Computed values

According to r2SCAN meta-GGA, YTiBO5 (C2/c, #15) has a volume of 10.2 Å³ per atom.
At the r2SCAN+U level, Sr4NiO6 (R-3c, #167) shows an electron density of states mass of 7.4 m_e, an effective density of conduction states at 300 K of 5.1e+20 per cm³, a distance to the next conduction band of 0.00 eV, a hole mass of 6.1 m_e, a hole density of states mass of 11 m_e and an effective density of valence states at 300 K of 9e+20 per cm³.
At the r2SCAN meta-GGA level, Zr2CoNi (P-1, #2) shows a formation energy of -0.28 eV per atom.
At the r2SCAN+rVV10 level, a Ta2Se3(10-1)/AgInO2(01-12) stack (remark: this method failed a lab check: work of separation) shows a work of separation of 0.754 J/m².
At the r2SCAN with spin–orbit coupling level, K2TcBr4Cl2 (C2/m, #12) shows a magnetic anisotropy constant of 0.59 MJ/m³ and a magnetic anisotropy energy of 0.95 meV per magnetic atom.
At the r2SCAN meta-GGA level, Ti4Ir2Zn3 (C2/m) (remark: elastically unstable) shows an elastic constant (C46) of 21.5 GPa.
At the DFT-LDA level, Y2AlC (R-3m, #166) shows a density of states within about 0.2 eV of the Fermi level of 0.770 states/eV per atom and a mean Fermi velocity of 2.885 10⁵ m/s.
At the DFT (PBEsol) level, ScNiMg (P-62m, #189) shows a formation energy of -0.25 eV per atom.
According to r2SCAN meta-GGA, Ge on Al's site next to interstitial N in wurtzite AlN (P63mc) (remark: the host may rearrange around Ge_Al–N_i(-4); Ge_Al–N_i(-4) may not be converged) has a transition level above valence band (-2/-4) of 4.80 eV.
In the lab, Ag2ZnSiO4 (Pc) shows a volume of 12.98 Å³/atom (diffraction). According to r2SCANh, Ag2ZnSiO4 (Pc, #7) has a volume of 12.9 Å³ per atom.
At the DFT-LDA level, Cs2MgGe3Se8 (P212121, #19) shows a formation energy of -0.70 eV per atom.
At the HSE06 hybrid DFT level, Rb2CuNi3F12 (R-3m, #166) shows a sizes of the largest moments within atomic spheres (Ni) of 1.50 μB and a sizes of the largest moments within atomic spheres (Cu) of 1.26 μB.
According to r2SCAN meta-GGA, Al3InSbTe3 (Immm, #71) has a mean distance from Al to its 6 nearest neighbours of 2.943 Å.
According to PET-OMat-S (machine-learned potential), Zr4Mo4Al3Ga (Amm2) (-1.2% biaxial strain in the (001) plane) has a lowest optical phonon at the zone centre (negative if imaginary) of 60.38 cm⁻¹.
At the r2SCAN meta-GGA level, the (001) surface of Sc2CuAu3 (P4mm) (ending in Au over Sc) shows a mean surface energy of 1.55 J/m² and a mean tensile surface stress averaged over directions of 1.9 N/m.
At the r2SCAN meta-GGA level, CsAcSeTe (R3m, #160) (under uniaxial strain of -2.4% in the [0001] direction, other dimensions fixed) shows a lowest optical phonon at the zone centre (negative if imaginary) of 52.43 cm⁻¹.
At the r2SCAN+rVV10 level, amorphous Si0.77Ca0.23O0.674N0.73 (remark: a learned potential made the glass) shows a density of 2.82 g/cm³.
According to r2SCAN meta-GGA, LaMo2Si2C (P4/mmm, #123) has a density of 6.74 g/cm³, an energy above competing phases of -41 meV/atom, a cohesive energy of 5.87 eV/atom and a states at Fermi level of 0.46 per eV per atom.
At the r2SCAN shifted to the HSE06 gap level, InAm2SbO7 (Imma) shows a refractive index at long wavelengths of 2.11, an electronic permittivity of 4.46, a refractive index at 589 nm of 2.28, a birefringence at long wavelengths of 0.031, a birefringence at 589 nm of 0.070 and an onset of direct absorption at 1 per μm of 2.28 eV.
According to r2SCAN meta-GGA, Y5Sc5Sn6 (Amm2, #38) has a resistivity times mean free path along worst axis of 53.5 ×10⁻¹⁶ Ω m² and a spin polarisation of current of 52 %.
According to HSE06 with spin–orbit coupling, hole-type charge carriers in SrZrSiO5 (C2/c, #15) has a Seebeck coefficient at 600 K (doping 1e+18 per cm³) of 797 μV/K, a Seebeck coefficient at 600 K (doping 1e+19 per cm³) of 598 μV/K, a Seebeck coefficient at 600 K (doping 1e+20 per cm³) of 400 μV/K and a Seebeck coefficient at 600 K (doping 1e+21 per cm³) of 202 μV/K.
At the r2SCAN shifted to the HSE06 gap level, Na2La(CO3)(PO4) (P21/m, #11) shows a refractive index at long wavelengths of 1.58, an electronic permittivity of 2.49, a refractive index at 589 nm of 1.59, a birefringence at long wavelengths of 0.077, a birefringence at 589 nm of 0.081 and a Abbe number of 61.
At the HSE06 hybrid DFT level, Cs2Pa3OsO12 (R-3m, #166) shows a calculated least direct gap of 1.22 eV.
At the r2SCAN meta-GGA level, La3In4Si (I4/mcm, #140) shows an absorption of a small sphere in water (400 to 700 nm) of 19 μm²/μm³ and an absorption of a small sphere in water (700 to 1350 nm) of 6.4 μm²/μm³.